Within r2SCAN+rVV10, trigonal Li5Au5Sb [P3m1] is found to have a volume per atom of 16.4 Å3/atom.
Within r²SCAN, In6AlAs2P5 [Cm] is found to have a volume per atom of 25.6 Å3/atom.
tetragonal ScTi4Fe5 [P4/mmm] was studied in r²SCAN, where its volume per atom equals 13.1 Å3/atom.
Within rev-vdW-DF2, GeP2O6F2 [P-3] is found to have a volume per atom of 12.2 Å3/atom.
cubic Y6InBiO2 [Fm-3m] (+0.5% uniaxial strain along [110]) was studied in PET-OMAD-S (machine-learned potential), where its volume per atom equals 21.3 Å3/atom.
orthorhombic Ba4P2S [Cmce] was studied in r²SCAN, where its volume per atom equals 38.7 Å3/atom.
Ba5Sb2Te [Cmcm] was studied in r2SCAN+rVV10, where its volume per atom equals 41.8 Å3/atom.
orthorhombic GaIrO4 [Cmmm] was studied in r²SCAN, where its volume per atom equals 10.4 Å3/atom.
Within r2SCAN+rVV10, triclinic TeSe2 [P1] is found to have a volume per atom of 30.5 Å3/atom.
Within r²SCAN, MgHfZrAg [P4mm] is found to have a volume per atom of 20.9 Å3/atom.
orthorhombic TlAgTe [Pnma] was studied in r2SCAN+rVV10, where its volume per atom equals 27.7 Å3/atom. Experimentally, it has a volume of 27.44 Å³/atom (diffraction).
rhombohedral Ga3Al2P4N [R3m] was studied in GFN1-xTB (tight binding), where its volume per atom equals 20.3 Å3/atom.